Benchmark for beta-Ca2SiO4

Density: calculated: DFT-HSE06 3.31 g/cm³; r²SCAN0 3.37 g/cm³; r²SCAN+rVV10 3.37 g/cm³; DFT (LDA) 3.5 g/cm³; DFT-r2SCAN 3.33 g/cm³ | experiment: 3.27 g/cm³ (β, 298 K); 3.28 g/cm³ (monoclinic (belite)); 3.31 g/cm³ (β (larnite), X-ray density)
Heat capacity at 300 K: calculated: r²SCAN, quasi-harmonic to first order, at constant pressure, with the electrons' part, if any 129.5 J/(K mol Ca2SiO4) | experiment: 128.8 J/(mol K) (heat capacity, β (larnite), 298 K); 128.6 J/(mol K) (heat capacity, 298.15 K, evaluated compilation); 30.732 cal/(mol K) (heat capacity, β, 298 K)
Volume: calculated: r²SCAN+rVV10 12.12 Å³/atom; DFT (LDA) 11.67 Å³/atom; DFT-r2SCAN 12.26 Å³/atom; r²SCAN0 12.11 Å³/atom; DFT-HSE06 12.34 Å³/atom | experiment: 12.38 Å³/atom (diffraction); 12.33 Å³/atom (diffraction); 12.24 Å³/atom (diffraction); 12.32 Å³/atom (diffraction)